Laboratory data

When TiSe (NiAs type, P63/mmc, 4 atoms per cell) is measured, the volume of the conventional unit cell is 69 Å³.
Researchers measured Al4C3 (R-3m, hexagonal axes, Z = 3, powder X-ray diffraction) and found that its volume of the conventional unit cell is 241 Å³.
Researchers measured SrCoO3 (cubic perovskite, Pm-3m, Z = 1) and found that its volume of the conventional unit cell is 56 Å³.
Researchers measured Eu2TiO5 (Pnma, 32 atoms per cell, diffraction) and found that its volume of the conventional unit cell is 450 Å³.
When H12C6O (Pc, Z = 4, 2 K, diffraction) is measured, the volume of the conventional unit cell is 591 Å³.
Researchers measured MgSiO3 (Pnma, Z = 4, diffraction) and found that its volume of the conventional unit cell is 162 Å³.
When GdCu2In (MnCu2Al type, Fm-3m, 16 atoms per cell) is measured, the volume of the conventional unit cell is 293 Å³.
When Cu3Mo2O9 (orthorhombic (average structure), Pnma, Z = 4, 12 K, Pnma setting, neutron powder diffraction) is measured, the volume of the conventional unit cell is 764 Å³.
When LaNi5 (P6/mmm, 6 atoms per cell) is measured, the volume of the conventional unit cell is 86 Å³.
Researchers measured BaCoO3 (hexagonal, P63/mmc, 10 atoms per cell) and found that its volume of the conventional unit cell is 132 Å³.
Researchers measured Cu6GeWS8 (P63mc, Z = 2, diffraction) and found that its volume of the conventional unit cell is 607 Å³.
Researchers measured C2H4ON4 (P21/c, Z = 4, 100 K, diffraction) and found that its volume of the conventional unit cell is 441 Å³.
When AlP3O9 (P21/c, Z = 4, 296 K, diffraction) is measured, the volume of the conventional unit cell is 727 Å³.
When Nd (α, La type, P63/mmc, 4 atoms per cell, 298 K) is measured, the volume of the conventional unit cell is 137 Å³.
Researchers measured KMnF3 (Pm-3m, 5 atoms per cell, 235 K, high-resolution time-of-flight neutron powder diffraction) and found that its volume of the conventional unit cell is 73 Å³.
Researchers measured Na2P2PdO7 (C2/c, Z = 4, diffraction) and found that its volume of the conventional unit cell is 622 Å³.
When ThFe3 (R-3m, hexagonal axes, Z = 9, diffraction) is measured, the volume of the conventional unit cell is 586 Å³.
When Sb2Ru (Pnnm, Z = 2, diffraction) is measured, the volume of the conventional unit cell is 126 Å³.
When FeSnRu2 (Fm-3m, Z = 4, diffraction) is measured, the volume of the conventional unit cell is 239 Å³.
Researchers measured Si4MoPt3 (Pnma, Z = 4, 293 K, diffraction) and found that its volume of the conventional unit cell is 468 Å³.
Researchers measured CaSm2(SF2)2 (I4/mmm, 18 atoms per cell, diffraction) and found that its volume of the conventional unit cell is 295 Å³.
When Nb3Al (Pm-3n, Z = 2) is measured, the volume of the conventional unit cell is 140 Å³.
When V2O3 (corundum, R-3c, hexagonal axes, 30 atoms per cell) is measured, the volume of the conventional unit cell is 297 Å³.
When NiH (NaCl type, Fm-3m, Z = 4) is measured, the volume of the conventional unit cell is 52 Å³.